Calculated properties

MACE-MPA-0 (machine-learned potential) run on NaCd2GaO4 (I-42m) finished: V/N = 15.3 Å^3/atom
DFT-r2SCAN run on Ni8Pt (I4/mmm) finished: modulus of rigidity = 104 GPa, E = 270 GPa, lateral contraction ratio ν = 0.30, calculated density = 11 g/cm^3, B = 224 GPa, elastic anisotropy index Aᵁ = 0.62
SevenNet-l3i5 (machine-learned potential) run on Co8 Mo1 Nb2 W1 (P3m1) finished: V/N = 12.5 Å^3/atom
r2SCAN with HSE06 band edges run on columbite-type MgNb2O6, H interstitial (H_i) finished: zero-phonon line for hole capture in charge state 0 = 4.21 eV, structural relaxation energy after a defect of charge 0 captures a hole = 0.67 eV, avg. phonon energy (h⁺ capture at q = 0) = 84 meV, HR factor S, lower limit (h⁺ capture, charge state 0) = 7.9, classical activation barrier to radiationless hole capture at a centre of charge 0 = 4.66 eV, vertical emission energy for radiative hole capture by the 0 state = 3.54 eV
r2SCAN with the coupling to phonons run on SrNi2Si (R-3m) finished: electronic heat capacity coefficient γel (r2SCAN functional) = 6.55 mJ/(mol K²)
r2SCAN+rVV10 run on In1 O3 Sb1 (Pnma) finished: net magnetization = 0.00 μB per atom
DFT-r2SCAN run on (001) Ge2 Na1 Ni2 surface (I-42m), no spin finished: electron work function = 3.42 eV
DFT-r2SCAN run on Cs1 F8 H2 Tc1 (P-1) finished: saturation magnetization = 0.13 T
DFT-r2SCAN run on sphalerite ZnTe, +3% shear strain between [001] and [110] (remark: without LO-TO splitting) finished: top zone-centre optical mode = 179 1/cm; vs experiment: unstrained ZnTe (zinc blende, F-43m): highest zone-centre phonon = 177 cm⁻¹ (single crystal, 300 K, off-resonance Raman)
DFT-r2SCAN run on Cu1 Ga1 Ti2 (P4/mmm) (remark: metallic, and in good metals electrons carry most of the heat) finished: B/G = 1.98, longitudinal sound velocity vL = 5.84 km s⁻¹, shear wave velocity = 3.21 km s⁻¹, average sound velocity = 3.58 km s⁻¹, Debye temp. = 433 K, minimum lattice thermal conductivity = 1.1 W m-1 K-1
DFT-r2SCAN run on Ti2WZn (P4/mmm) finished: unscreened Drude plasma energy = 4.54 eV, lowest of the three principal unscreened plasma energies = 3.90 eV, ħω of the lowest plasmon = 6.27 eV, solar-weighted absorptance of an optically thick sample = 40 %, visible light transmittance of a 10 nm film = 15 %, width of the hyperbolic frequency range = 0.00 eV
r2SCAN with spin–orbit coupling run on AgMg2GaS4 (I-42m), holes finished: Seebeck coefficient at 600 K and a carrier concentration of 1e+18 cm⁻³ = 800 uV/K, Seebeck coefficient at 600 K and a carrier concentration of 1e+19 cm⁻³ = 602 uV/K, Seebeck coefficient at 600 K and a carrier concentration of 1e+20 cm⁻³ = 404 uV/K, Seebeck coefficient at 600 K and a carrier concentration of 1e+21 cm⁻³ = 209 uV/K